First-principles data

Q: What does PBEsol with spin–orbit coupling give for Ba3Al2Sn2 (Immm)?
A: The room-temperature resistivity is 89.0 uOhm cm.

Task: estimate the r²SCAN result for Cu3Si (tricopper silicide) (Cmmm).
Answer: room-temperature resistivity 6.7 uOhm cm
As measured, Cu3Si (phase not stated) has a resistivity of 53 μΩ cm (film, 293 K).

Q: What does GGA-PBEsol give for GaZnYMg (F-43m) (lattice fixed to that of MgYAuGa) (remark: doubtful)?
A: The room-temperature resistivity is 18.0 uOhm cm.

Q: What does PBEsol with spin–orbit coupling give for B2 ScIr (Pm-3m)?
A: The room-temperature resistivity is 5.0 uOhm cm.

Q: What does r²SCAN give for RuCu2Al2 (Cm)?
A: The room-temperature resistivity is 32.2 uOhm cm.

Q: What does GGA-PBEsol give for NiV3Ta2 (R-3m)?
A: The room-temperature resistivity is 50.8 uOhm cm.

Q: What does PBEsol with spin–orbit coupling give for TiTe2 (titanium ditelluride) (R-3m)?
A: The room-temperature resistivity is 59.0 uOhm cm.
Experimentally, TiTe2 (P-3m1) has a resistivity of 439 μΩ cm (single crystal, 295 K).

Q: What does GGA-PBEsol give for InNb6Ti (Pm-3) (remark: doubtful)?
A: The room-temperature resistivity is 101.7 uOhm cm.

Task: estimate the r²SCAN result for Zr6C3O2 (C2/m).
Answer: room-temperature resistivity 30.0 uOhm cm

Q: What does r²SCAN give for Ca2Pd3Cu (R-3m)?
A: The room-temperature resistivity is 10.0 uOhm cm.

Q: What does GGA-PBEsol give for ScAlSi (I4/mmm) (on the lattice of ScAlGe)?
A: The room-temperature resistivity is 23.7 uOhm cm.

Q: What does r²SCAN give for CoHfP (P-62m) (lattice fixed to that of NbCoP) (remark: doubtful)?
A: The room-temperature resistivity is 116.4 uOhm cm.

Task: estimate the r²SCAN result for AlCu2Mg2 (Immm) (lattice fixed to that of Mg2Pd2Al).
Answer: room-temperature resistivity 8.5 uOhm cm

Task: estimate the r²SCAN result for AgCu7 (P4/mmm).
Answer: room-temperature resistivity 2.2 uOhm cm

Q: What does r²SCAN give for Ag3Pt (Pm-3m)?
A: The room-temperature resistivity is 2.6 uOhm cm.

Task: estimate the r²SCAN result for Ga4Ir4Sr3 (I-43m).
Answer: room-temperature resistivity 78.0 uOhm cm

Task: estimate the PBEsol with spin–orbit coupling result for Al4Ta2Zr (I4/mmm).
Answer: room-temperature resistivity 49.0 uOhm cm

Task: estimate the r²SCAN result for C15 V2Ta (Fd-3m).
Answer: room-temperature resistivity 100.0 uOhm cm

Task: estimate the GGA-PBEsol result for Al2Mo (Pmmn).
Answer: room-temperature resistivity 12.2 uOhm cm
Experiment gives Al2Mo (phase not stated) a resistivity of 241 μΩ cm (293 K).

Task: estimate the GGA-PBEsol result for Ni2HfSi2 (I4/mmm).
Answer: room-temperature resistivity 12.1 uOhm cm

Task: estimate the r²SCAN result for La8GeAs3Se4 (R-3m).
Answer: room-temperature resistivity 23.0 uOhm cm

Q: What does GGA-PBEsol give for LaV2Si2C (P4/mmm) (on the lattice of LaMo2Si2C)?
A: The room-temperature resistivity is 47.0 uOhm cm.

Task: estimate the r²SCAN result for ZnTi2N MAX phase.
Answer: room-temperature resistivity 34.0 uOhm cm

Task: estimate the PBEsol with spin–orbit coupling result for BiPd6Mg (P4/mmm).
Answer: room-temperature resistivity 25.0 uOhm cm